First-principles data

compound	space group	system	functional	remark	result	measured
MgHgS2	P-4m2	-1% biaxial strain in the (001) plane	r2SCAN	-	calculated min. direct gap 1.516 eV	-
CeCo3P2	P6/mmm, hexagonal	-	r2SCAN	the magnetic order is undecided	largest local moment 0.90 μ_B; saturation magnetization 0.10 T; Fermi-level spin polarization magnitude 52 %	-
MoSTe	P-3m1, trigonal	two-dimensional crystal, 2 layers	PBE+D3(BJ)	-	cleavage energy E_cl 0.5 J/m2	-
LiVF3	P6322, hexagonal	-	r2SCAN+U	-	formation energy from the elements -2.9 eV/atom	-
Sr4MgRe2O12	P-1, triclinic	-	r2SCAN	-	calculated E_g^dir 2.16 eV	-
Li3Al2	R-3m	on the lattice of Li3In2	PBEsol	-	phonon-limited basal-plane resistivity at 300 K 16.60 μΩ·cm; phonon-limited resistivity along the c axis at 300 K 20.19 μΩ·cm; electron-phonon coupling constant λ 0.361; electron mean free path (EMFP) at 300 K 10.91 nm	-
fcc Cu	-	at 1.5 GPa	PW91	-	mean atomic volume 12 Å³ per atom	Cu (Fm-3m) at ambient pressure: volume 11.58 Å³/atom (diffraction)
CaAgSb	Pnma	-	r2SCAN	without LO-TO splitting	highest-frequency Γ mode without LO–TO splitting 211 cm-1	-